First-principles data

Tb2MgTiO6 [P21/c] by r2SCAN meta-GGA -> κ_lat along the a axis at 300 K from the phonon Boltzmann equation in r2SCAN 5.60 W/(m·K), κph(300 K) parallel to b from the Peierls–Boltzmann equation at the r²SCAN level 5.01 W/(m·K), κL along c at 300 K (r2SCAN-BTE) 5.50 W/(m·K), phonon mean free path at 50% cumulative lattice thermal conductivity at 300 K (BTE, r2SCAN) 67.1 nm, isotope-pure κph at T = 300 K, averaged over directions (BTE, r2SCAN) 5.33 W/(m·K), four-phonon contribution to the total scattering rate of heat-carrying phonons at 300 K (BTE, r2SCAN) 8.5 %
lithium gadolinium copper oxide LiGd4CuO8 [Cmmm, orthorhombic] by r2SCAN meta-GGA (remark: without scattering by spins) -> κ_lat along the a axis at 300 K from the phonon Boltzmann equation in r2SCAN 5.02 W/(m·K), κph(300 K) parallel to b from the Peierls–Boltzmann equation at the r²SCAN level 3.32 W/(m·K), κL along c at 300 K (r2SCAN-BTE) 4.95 W/(m·K), isotope-pure κph at T = 300 K, averaged over directions (BTE, r2SCAN) 4.46 W/(m·K), lattice contribution to the thermal conductivity at 300 K, maximized over direction (Boltzmann equation, r2SCAN functional) 5.02 W/(m·K)
LiAlO2 [Pna21] by r2SCAN meta-GGA -> κ_lat along the a axis at 300 K from the phonon Boltzmann equation in r2SCAN 25.76 W/(m·K), κph(300 K) parallel to b from the Peierls–Boltzmann equation at the r²SCAN level 24.91 W/(m·K), κL along c at 300 K (r2SCAN-BTE) 27.36 W/(m·K), phonon mean free path at 50% cumulative lattice thermal conductivity at 300 K (BTE, r2SCAN) 53.6 nm, isotope-pure κph at T = 300 K, averaged over directions (BTE, r2SCAN) 26.44 W/(m·K), four-phonon contribution to the total scattering rate of heat-carrying phonons at 300 K (BTE, r2SCAN) 4.3 % [measured: LiAlO2 (P41212): thermal conductivity = 13.5 W/(m K) (300 K, experimental value quoted from Ortiz et al.)]
uranium titanium niobium oxide UTiNb2O10 [Fddd, orthorhombic] by r2SCAN meta-GGA -> κ_lat along the a axis at 300 K from the phonon Boltzmann equation in r2SCAN 3.18 W/(m·K), κph(300 K) parallel to b from the Peierls–Boltzmann equation at the r²SCAN level 2.87 W/(m·K), κL along c at 300 K (r2SCAN-BTE) 2.09 W/(m·K), phonon mean free path at 50% cumulative lattice thermal conductivity at 300 K (BTE, r2SCAN) 5.9 nm, isotope-pure κph at T = 300 K, averaged over directions (BTE, r2SCAN) 2.72 W/(m·K), four-phonon contribution to the total scattering rate of heat-carrying phonons at 300 K (BTE, r2SCAN) 11.0 %
Cu1 Ge1 La3 Se7 [P6_3, hexagonal] by r2SCAN+rVV10 -> κ_lat along the a axis at 300 K from the phonon Boltzmann equation in r2SCAN 1.59 W/(m·K), κph(300 K) parallel to b from the Peierls–Boltzmann equation at the r²SCAN level 1.59 W/(m·K), κL along c at 300 K (r2SCAN-BTE) 2.03 W/(m·K), phonon mean free path at 50% cumulative lattice thermal conductivity at 300 K (BTE, r2SCAN) 39.2 nm, isotope-pure κph at T = 300 K, averaged over directions (BTE, r2SCAN) 1.76 W/(m·K), four-phonon contribution to the total scattering rate of heat-carrying phonons at 300 K (BTE, r2SCAN) 4.7 %
As1 Cd1 In1 S1 [R3m, rhombohedral] by r2SCAN+rVV10 -> κ_lat along the a axis at 300 K from the phonon Boltzmann equation in r2SCAN 12.83 W/(m·K), κph(300 K) parallel to b from the Peierls–Boltzmann equation at the r²SCAN level 12.83 W/(m·K), κL along c at 300 K (r2SCAN-BTE) 12.86 W/(m·K), phonon mean free path at 50% cumulative lattice thermal conductivity at 300 K (BTE, r2SCAN) 191.8 nm, isotope-pure κph at T = 300 K, averaged over directions (BTE, r2SCAN) 13.10 W/(m·K), four-phonon contribution to the total scattering rate of heat-carrying phonons at 300 K (BTE, r2SCAN) 29.7 %